DFT results

Task: estimate the r2SCAN result for PbCl2-type thorium(IV) sulfide in Pnma, #62 (at a temperature of 600 K).
Answer: force from third-order IFCs as % of that from second-order IFCs at classical thermal displacements 21, 100 × τ_4ph⁻¹/τ_total⁻¹ for heat-carrying modes 19 and coherences' conductivity κC as a percentage of total lattice thermal conductivity 18

Experiment gives BaAl2O4 (P63) a formation enthalpy of -2324 kJ/mol (298 K, Kubaschewski's thermochemical tables).
Q: What does r2SCAN give for hexagonal barium monoaluminate in P6_322, #182?
A: The formation energy from the elements is -3.34 eV/atom.

Q: What does PET-MAD-S 1.6 (machine-learned potential) give for orthorhombic In4NP3 in Pmm2, #25?
A: The cell volume per atom is 22.7 Å3/atom.

Task: estimate the r2SCAN result for Ba3Si6O12N2 in P-3 (at 300 K).
Answer: median mean free path Λ of thermal energy carriers 13 nm, median vg of heat-carrying phonons 2.4 km s⁻¹ and median phonon scattering time for heat-carrying modes 7.0 ps

Q: What does r2SCAN give for cubic perovskite CaH3Ni?
A: The 3d-projected electron count per Ni site in the occupied bands is 9.0, the centre of gravity of the occupied Ni 3d states with respect to the Fermi energy is -2.21 eV, the 1s-projected electron count per H site in the occupied bands is 1.4 and the centre of gravity of the occupied H 1s states with respect to the Fermi energy is -6.21 eV.

Q: What does DD-RSH-CAM give for selenium incorporated on the arsenic sublattice in monoclinic AsAuGe in C2, #5?
A: The (0/+) charge transition level above the VBM is 0.26 eV and the (0/+) charge transition level below the CBM is 0.00 eV.

Q: What does r2SCAN+rVV10 give for Na2Au3Bi5 in Cmc21?
A: The G is 11 GPa and the elastic modulus (E) is 30 GPa.

Q: What does HSE06 give for a defect pair of carbon incorporated on the nitrogen sublattice and oxygen incorporated on the nitrogen sublattice in β-trisilicon tetranitride (remark: the host may rearrange around O_N(0))?
A: The Eb (isolated defects minus complex) for neutral pair from neutral constituents is 2.89 eV.

Task: estimate the HSE06 with spin–orbit coupling result for holes in cubic Co2Se4Zn in Fd-3m, #227.
Answer: Seebeck coefficient (1e+18 cm⁻³ doping, 300 K) 524 μV K⁻¹, Seebeck coefficient (1e+19 cm⁻³ doping, 300 K) 327 μV K⁻¹, Seebeck coefficient (1e+20 cm⁻³ doping, 300 K) 144 μV K⁻¹ and Seebeck coefficient (1e+21 cm⁻³ doping, 300 K) 32 μV K⁻¹

Task: estimate the r2SCAN+rVV10 result for orthorhombic BaCdS2 in Pnma, #62.
Answer: rms vibrational amplitude of barium along a single axis at T = 0 K 0.040 Å, rms vibrational amplitude of cadmium along a single axis at T = 0 K 0.051 Å and rms vibrational amplitude of sulfur along a single axis at T = 0 K 0.056 Å

Task: estimate the PBEsol result for SrGdO4 in Cm (remark: doubtful: the cells may be in different spin or electronic states, so their differences needn't come from the stated change).
Answer: DOS within ~0.2 eV of EF 0.512 states/eV per atom

Task: estimate the RS-DDH result for tetragonal AgF4Sc in P4/mmm, #123.
Answer: theoretical direct gap Eg,dir 6.226 eV and median photon energy of the optical transitions 13.38 eV